First-principles data

DFT-r2SCAN run on Ag1 La2 Rh4 Sb3 (P4̄m2) finished: reflectance (450 nm) = 48 %, reflectance (550 nm) = 49 %, reflectance (633 nm) = 45 %, reflectance (650 nm) = 46 %
DFT-HSE06 run on monoclinic ZrO₂ finished: calculated band gap = 5.23 eV; vs experimental value: band gap 5.5 eV
r2SCAN+U run on Fe12 O19 Sr1 (P6₃/mmc) finished: bulk over shear modulus = 2.44, longitudinal sound speed = 7.46 km/s, transverse sound speed = 3.84 km/s, mean sound speed = 4.30 km/s, Debye temperature = 579 K, minimum lattice thermal conductivity = 1.7 W/(m K)
SCAN run on ordered Sr₂Ir₂GaSi₀.₅Ge₀.₅ (I4mm) (remark: doubtful: it includes the strain energy of another functional's geometry) finished: formation energy = -0.68 eV per atom
r2SCAN+rVV10 run on Bi1 Cl6 In1 Mg1 (P3̄1c) finished: bulk over shear modulus = 3.37, longitudinal sound speed = 2.84 km/s, transverse sound speed = 1.31 km/s, mean sound speed = 1.47 km/s, Debye temperature = 142 K, minimum lattice thermal conductivity = 0.32 W/(m K)
r2SCAN+rVV10 run on hexagonal InGaO3 (P63/mmc), (10-12) surface finished: surface energy = 1.65 J/m²
DFT-PBEsol run on Hf1 S6 Se2 Sn3 (R3̄m) (remark: without LO-TO splitting) finished: highest zone-center phonon = 323 cm⁻¹
DFT-r2SCAN run on Mg1 S4 V2 (Pnnm) finished: volume = 17.1 Å³ per atom